Simulation summary

Within HSE06, the radium lead oxide Ra2Pb3O8 in C2/m is found to have a computed E_gap of 2.23 eV.
C10H8Br2HgN2S2 in C2/c was studied in HSE06, where its computed E_gap equals 4.21 eV.
La6CP2Se3 in C2/m was studied in r²SCAN+rVV10, where its computed E_gap equals 0.00 eV.
Within r²SCAN, the molybdenum arsenide MoAs2 in Pa-3 is found to have a computed E_gap of 0.00 eV. Experimentally, MoAs2 (C2/m) has a band gap of 0 eV (a metal, no gap).
Within HSE06, Na2PuAgSb2 in Pmc21 is found to have a computed E_gap of 0.00 eV.
Within HSE06, the (110) surface of CaZnIn4 in Cmcm (13.0 Å film) is found to have a computed E_gap of 0.00 eV.
Within HSE06, the (100) surface of Mg3S2Se in Immm (7.4 Å film) is found to have a computed E_gap of 2.60 eV.
the copper tin antimonide CuSnSb in P3m1 was studied in HSE06, where its computed E_gap equals 0.00 eV.
InAl2PAs2 in I-4m2 (-1% uniaxial strain along [110]) was studied in AM05, where its computed E_gap equals 1.18 eV.
Within r²SCAN, the (101) surface of uranium silicide U3Si in I4/mcm (9.7 Å film) is found to have a computed E_gap of 0.00 eV. Experiment gives bulk U3Si (I4/mcm) a band gap of 0 eV (metallic, no gap).
Within r²SCAN, V5Ir in Cmmm is found to have a computed E_gap of 0.00 eV.
Within r²SCAN, the yttrium zirconium iridium telluride Y3Zr3IrTe2 in P-62m is found to have a computed E_gap of 0.00 eV.
Within r²SCAN+U, Ac6Zn4O13 in Cm is found to have a computed E_gap of 1.49 eV.
Within B1WC, cristobalite-type AlPO4 in I-4 (-1% biaxial strain in the (001) plane) is found to have a computed E_gap of 7.55 eV. When unstrained AlPO4 (phase not stated) is measured, the optical gap is 8.1 eV.
Within rev-vdW-DF2, ferroelectric LiNbO3 in R3c is found to have a computed E_gap of 3.49 eV. Measurements on LiNbO3 (R3c) find a band gap of 3.95 eV (optical absorption).
the magnesium copper oxide MgCuO2 in I4mm (on the lattice of MgSnO2) was studied in rev-vdW-DF2, where its computed E_gap equals 0.00 eV.